Simulation summary

| Compound | Symmetry | Functional | Remark | Result | experiment |
|---|---|---|---|---|---|
| Co3Cu3H2 (cobalt copper hydride) | No. 164 | DFT-r2SCAN | - | density 8.55 g/cm³; energy above competing phases 94 meV/atom; cohesive energy 3.72 eV/atom; states at Fermi level 0.40 per eV per atom | - |
| Ti2IrAu2 | Cmmm | DFT-r2SCAN | elastically unstable | density 13.6 g/cm³ | - |
| amorphous Sn-doped In2O3 (8 cation % Sn) | - | r2SCAN+rVV10 | a learned potential made the glass | density 6.911 g/cm³; Young's modulus 117.848 GPa; mean coordination of the cations 5.638; mean bond length 2.158 Å; formation energy -1.784 eV/atom | - |
| (NH4)2ReBr6 | Fm-3m | r2SCAN+rVV10 | - | density 4.23 g/cm³ | - |
| AgZnSbTe4 | No. 82 | DFT-r2SCAN | - | density 5.60 g/cm³; energy above competing phases 93 meV/atom; cohesive energy 2.42 eV/atom | - |
| amorphous indium tin tungsten oxide (Sn/(In+Sn+W) = 0.18, W/(In+Sn+W) = 0.12) | - | r2SCAN+rVV10 | a learned potential made the glass | density 7.02 g/cm³ | - |
| CaCoC2 | Amm2 | DFT-r2SCAN | - | density 4.06 g/cm³ | - |
| amorphous silicon aluminum oxide (Si0.82Al0.18O1.91) | - | a learned potential | - | density 2.248 g/cm³; number density 67.419 atoms/nm³; mean coordination of the cations 4.015 | - |
| Fe-Co compound FeCo3 | No. 194 | DFT-r2SCAN | - | density 8.73 g/cm³ | - |
| CaMg2As2 (calcium magnesium arsenide) | No. 164 | DFT-r2SCAN | - | density 3.401 g/cm³; mean distance to the nearest neighbour 2.728 Å; lattice constant a 4.345 Å; lattice constant c 7.122 Å; mean distance from the As site to its 7 nearest neighbours 2.841 Å | density = 3.4 g/cm³ (Al2CaSi2 type, X-ray density), a = 4.34, c = 7.13 Å (CaAl2Si2 type, trigonal, literature diffraction) |
| ordered In0.25Al0.75As | No. 13 | DFT-PBEsol | - | density 5.328 g/cm³; mean distance to the nearest neighbour 2.609 Å; lattice constant a 6.564 Å; lattice constant b 7.598 Å; lattice constant c 6.573 Å; β of the conventional cell 109.6 ° | - |
| Rb2NaCaBiSe | No. 129 | r2SCAN+rVV10 | - | density 3.97 g/cm³; energy above competing phases 44 meV/atom; cohesive energy 2.78 eV/atom | - |
| OsSb4 | C2/m | DFT-r2SCAN | - | density 8.42 g/cm³; energy above competing phases 64 meV/atom; cohesive energy 3.63 eV/atom | - |
| Y5Si3H | No. 193 | DFT-r2SCAN | - | density 4.52 g/cm³; energy above competing phases 6 meV/atom; cohesive energy 4.90 eV/atom; states at Fermi level 0.47 per eV per atom | - |
| Cu12(CO4)(PO4)3 | No. 156 | DFT-r2SCAN | - | density 5.27 g/cm³; energy above competing phases 132 meV/atom; cohesive energy 4.55 eV/atom; states at Fermi level 0.30 per eV per atom | - |
| ScPS4 | No. 15 | r2SCAN+rVV10 | - | density 2.40 g/cm³; energy above competing phases 19 meV/atom; cohesive energy 4.42 eV/atom | - |
| SrZnO2 (strontium zinc oxide) | No. 63 | DFT-r2SCAN | - | density 5.58 g/cm³; energy above competing phases -8 meV/atom; cohesive energy 4.56 eV/atom | - |
| Mg6ZnBe5Si6O24 | No. 1 | DFT-r2SCAN | - | density 2.98 g/cm³; energy above competing phases 37 meV/atom; cohesive energy 5.95 eV/atom | - |
| Fe5AlSi4 (iron aluminum silicide) | No. 123 | DFT-PBEsol | - | density 6.69 g/cm³; energy above competing phases 14 meV/atom; states at Fermi level 0.30 per eV per atom | - |
| amorphous Ni-N (15 at.% N, balance Ni) | - | DFT-r2SCAN | a learned potential made the glass; some cells are partly ordered | density 8.27 g/cm³ | - |
| HgZn3Te4 | I-42m | DFT-r2SCAN | - | density 6.26 g/cm³; energy above competing phases 6 meV/atom; cohesive energy 2.21 eV/atom | - |
| Li2Th2Si3 (lithium thorium silicide) | No. 63 | DFT-r2SCAN | - | density 6.75 g/cm³; energy above competing phases -5 meV/atom; cohesive energy 4.74 eV/atom; states at Fermi level 0.50 per eV per atom | - |
| La3AsS | P21/m | DFT-r2SCAN | - | density 5.852 g/cm³; mean distance to the nearest neighbour 2.941 Å; lattice constant a 8.144 Å; lattice constant b 4.188 Å; lattice constant c 8.769 Å; β of the conventional cell 96.43 ° | - |
| amorphous zirconium tantalum titanium oxide (Ta/(Zr+Ta+Ti) = 0.36, Ti/(Zr+Ta+Ti) = 0.06) | - | r2SCAN+rVV10 | a learned potential made the glass | density 6.35 g/cm³ | - |
| Ta8Ge (tantalum germanide) | No. 139 | DFT-r2SCAN | - | density 15.84 g/cm³; energy above competing phases 80 meV/atom; cohesive energy 7.57 eV/atom; states at Fermi level 0.78 per eV per atom | - |
| Na2FeCl4 (sodium iron chloride) | No. 55 | r2SCAN+U+rVV10 | - | density 2.69 g/cm³; energy above competing phases 2 meV/atom | - |
| amorphous Se-Ge-As (31 at.% Ge and 28 at.% As, balance Se) | - | r2SCAN+rVV10 | a learned potential made the glass | density 4.57 g/cm³ | - |
| Sc2ZrTaN5 (scandium zirconium tantalum nitride) | No. 12 | DFT-r2SCAN | - | density 6.28 g/cm³; energy above competing phases 39 meV/atom; cohesive energy 6.85 eV/atom | - |
| amorphous S-As (39 at.% As, balance S) | - | r2SCAN+rVV10 | a learned potential made the glass | density 3.07 g/cm³ | - |
| MnV3Cl8 (manganese vanadium chloride) | No. 164 | r2SCAN+U+rVV10 | - | density 3.11 g/cm³; energy above competing phases 2 meV/atom | - |
| amorphous AlSiLaON (18.8 at.% Al, 13 at.% Si, 6.5 at.% La, 56.7 at.% O and 4.9 at.% N) | - | r2SCAN+rVV10 | a learned potential made the glass | density 3.61 g/cm³ | - |
| CsAlSi16 (cesium aluminum silicide) | No. 227 | DFT-r2SCAN | - | density 2.50 g/cm³; energy above competing phases 26 meV/atom; cohesive energy 4.38 eV/atom | - |